DFT results

With r²SCAN, we obtain for Al2WO5 (Pnnm, orthorhombic) a formation enthalpy of -2.8 eV per atom.
Calculations on Nb15Sn (Pm-3m, cubic) with MACE-MPA-0 (machine-learned potential) yield a formation enthalpy of 0.0 eV per atom.
With LDA, we obtain for AlB2-type CrB2 (P6/mmm) (+3% biaxial strain in the (0001) plane, other dimensions held) a mean density of states in a window of roughly ±0.2 eV centred on EF of 0.887 states/eV per atom, an average Fermi velocity of 2.694 10⁵ m/s, a spin polarisation near the Fermi level of 31.32 %, a maximum local spin moment of 0.241 μB, a magnetocrystalline anisotropy energy (MAE, easy axis positive) of 0.007 meV per atom and a Ku of 0.139 MJ/m³. As measured, CrB2 (P6/mmm) has an ordered moment of 0.5 μB (for Cr, in a cycloidal order, by neutron scattering, on a very thin sample).
Calculations on PbHg2S3 (Cc) with LDA yield an atomic volume of 25 Å3/atom.
Calculations on K2Ca3Br8 (C2/m) with r²SCAN+rVV10 yield an atomic volume of 36 Å3/atom.
With AM05, we obtain for Al4As2PSb (I-4) (remark: doubtful) an electron band mass of 0.28 m₀.
Calculations on PtCuGa (C2/m, monoclinic) with r²SCAN yield an unscreened Drude ħω_p of 6.36 eV, a lowest principal unscreened plasma frequency of 5.76 eV, a lowest-energy plasmon of 16.62 eV, a −ε′/ε″ (633 nm) of 0.80, a solar absorptance αs (opaque) of 33 % and a luminous transmittance T_lum for a 10 nm thin film of 35 %.
Calculations on CuMn5Cl12 (C2/m) with r²SCAN+U+rVV10 yield a hole effective mass along the b axis of 5.3 m₀, a hole effective mass along the a axis of 5.8 m₀ and an effective hole mass along the ab-plane normal of 10 m₀.
With GGA-PBEsol, we obtain for Li4CuAsBrCl (Imm2, orthorhombic) a theoretical VBM–CBM gap of 0.9 eV.
Calculations on UTaO5 (P2221, orthorhombic) with r²SCAN+U yield a theoretical lowest direct bandgap of 1.86 eV and a bandgap calculated with spin–orbit coupling (SOC) of 1.68 eV.
With r²SCAN, we obtain for Pd2AgAu5 (Pbam) a L* value of 78, a CIELAB a* of 7, a b* of 1 and a chroma (C*ab) of 7.
Calculations on holes in Cd4Te3Se (R3m) with r²SCAN + spin-orbit coupling (remark: The undoped crystal's own electrons and holes change the coefficient by 10 μV/K or more up to 10¹⁹ per cm³ at 900 K, and the second set's often at heavier doping and lower temperature too. Those values hang on the gap, and on giving electrons and holes the same relaxation time. r2SCAN usually makes a gap too narrow. HSE06 gives these bands a gap of 0.91 eV) yield a maximum power factor divided by relaxation time at 300 K of 3.3 ×10¹⁰ W/(m K² s), a maximum power factor divided by relaxation time at 600 K of 11 ×10¹⁰ W/(m K² s) and a maximum power factor divided by relaxation time at 900 K of 23 ×10¹⁰ W/(m K² s).
With r²SCAN+rVV10, we obtain for Cs2NaTlSb2 (Ibam, orthorhombic) a distance to the convex hull of 0.0 meV per atom, a cohesive energy Ec of 2.31 eV per atom, a ρ of 5.18 g cm⁻³ and a heat of formation with spin-orbit effects included of -0.546 eV per atom.
With r²SCAN + spin-orbit coupling, we obtain for Ta3MnAl2C (Fd-3m) a mL(Ta) with spins along the a direction of -0.007 μB and a mL(Mn) with spins along the a direction of 0.067 μB.
Calculations on C3H5N7O2 (Cc, monoclinic) with r²SCAN+rVV10 shifted to the HSE06 gap yield a photon energy at which the direct absorption coefficient reaches 1 μm⁻¹ of 4.45 eV, a theoretical blueshift of the absorption onset from the bandgap of 0.29 eV, a photon energy at which the direct absorption coefficient reaches 10 μm⁻¹ of 4.51 eV, a linear absorption coefficient (direct transitions, 589 nm) of 0.00 per μm and a maximum theoretical PV efficiency for a 0.5-micrometer-thick absorber (direct absorption only) of 0.0 %.
With r²SCAN, we obtain for LaNi4ZnGa2 (R-3m, rhombohedral) a La 5d PDOS per atom integrated over occupied states of 2.3, a centroid of the occupied La 5d PDOS (EF = 0) of -2.02 eV, a La 4f PDOS per atom integrated over occupied states of 0.2, a centroid of the occupied La 4f PDOS (EF = 0) of -1.44 eV, a Ni 3d PDOS per atom integrated over occupied states of 8.9 and a centroid of the occupied Ni 3d PDOS (EF = 0) of -1.95 eV.
With r²SCAN+rVV10, we obtain for AgIn5Te8 (P-42m, tetragonal) a ρ of 5.78 g cm⁻³, an energy above the lowest-energy combination of other phases of -4 meV per atom and a cohesive energy Ec of 3.00 eV per atom.
With r²SCAN+rVV10, we obtain for the orthorhombic TiSi(001)/tetragonal InGaSb2(100) [zincblende (110)] interface (remark: this method failed a lab check: work of separation) an ideal work of separation of 1.56 J m⁻².
With r²SCAN+rVV10, we obtain for TlNpSe2Cl (P21/m, monoclinic) a net magnetic moment μ of 0.0 μB per atom.
With LDA, we obtain for B27 titanium monosilicide an atomic volume of 14 Å3/atom.
With r²SCAN, we obtain for NiCo4VS8 (R3m) a mean on-site interatomic force constant (IFC) for Ni of 179 N/m, a mean on-site interatomic force constant (IFC) for Co of 207 N/m, a mean on-site interatomic force constant (IFC) for V of 283 N/m and a mean on-site interatomic force constant (IFC) for S of 199 N/m.
With r²SCAN, we obtain for La5Ga2Ge5 (C2/m, monoclinic) a formation enthalpy of -0.9 eV per atom.
Calculations on AsTeSe2 (P1, triclinic) with HSE yield a valence band complexity factor Nv*K* from HSE06 of 1.5, a minimum effective mass of holes over all directions at the HSE06 level of 0.48 m₀, a mh* in the heaviest direction (HSE06) of 0.79 m₀, a HSE06 minimum direct VB1–VB2 splitting near the VBM of 0.61 eV, an assured p-type complexity factor at the HSE06 level of 1.5 and an assured hole density-of-states effective mass (HSE06) of 0.81 m₀.
Calculations on neutral antisite nickel on the titanium sublattice (NiTi) in TiNi2Ga (P4/mmm, tetragonal) (32 atoms per supercell) with HSE yield a mean density of states in a window of roughly ±0.4 eV centred on EF of 0.449 states/eV per atom.
With r²SCAN+rVV10, we obtain for K4Na2BiP (P-6m2) an electric field gradient (EFG) Vzz at bismuth nuclei of 10.7 ×10²¹ V/m², an electric field gradient asymmetry η at the bismuth nucleus of 0.00, an absolute value of the nuclear quadrupole coupling constant of bismuth of 109 MHz, a highest zero-field quadrupole resonance frequency of the Bi nuclei of 18.2 MHz, an electric field gradient (EFG) Vzz at phosphorus nuclei of -1.29 ×10²¹ V/m² and an electric field gradient asymmetry η at the phosphorus nucleus of 0.00.
Calculations on Li3SrPd (P-1, triclinic) with r²SCAN yield a ρ of 3.05 g cm⁻³, a cohesive energy Ec of 2.35 eV per atom and a total density of states (TDOS) at EF of 0.397 per eV per atom.
With r²SCAN, we obtain for NiAuSn (I4/mmm, tetragonal) a mean density of states in a window of roughly ±0.2 eV centred on EF of 0.635 states/eV per atom.
Calculations on AgInF6 (R-3, rhombohedral) with r²SCAN yield an electric field gradient (EFG) Vzz at silver nuclei of -0.027 ×10²¹ V/m², an electric field gradient asymmetry η at the silver nucleus of 0.00, an electric field gradient (EFG) Vzz at indium nuclei of -1.26 ×10²¹ V/m², an electric field gradient asymmetry η at the indium nucleus of 0.00, an absolute value of the nuclear quadrupole coupling constant of indium of 23.5 MHz and a highest zero-field quadrupole resonance frequency of the In nuclei of 3.92 MHz.
Calculations on Ta2O5-GeO2-SiO2-WO3 glass (molar ratio 46:30.7:13.1:10.2) with r²SCAN with HSE06's shift (remark: a learned potential made the glass) yield a theoretical Tauc optical gap of 4.646 eV and a n (λ = 633 nm) of 1.967.
With r²SCAN, we obtain for Ba3Rh7In2 (R-3m) a Ba 5p PDOS per atom integrated over occupied states of 5.9, a centroid of the occupied Ba 5p PDOS (EF = 0) of -13.03 eV, a Rh 4d PDOS per atom integrated over occupied states of 8.5, a centroid of the occupied Rh 4d PDOS (EF = 0) of -1.81 eV, an In 5s PDOS per atom integrated over occupied states of 1.2 and a centroid of the occupied In 5s PDOS (EF = 0) of -5.92 eV.
Calculations on Hg2CdTe2Se (Cmc21, orthorhombic) with r²SCAN+rVV10 yield a net magnetic moment μ of 0.0 μB per atom.
Calculations on Li5PaSe5 (C2/m, monoclinic) with r²SCAN yield an average Bader charge of Li of 0.90 e, an average Bader charge of Pa of 2.19 e and an average Bader charge of Se of -1.34 e.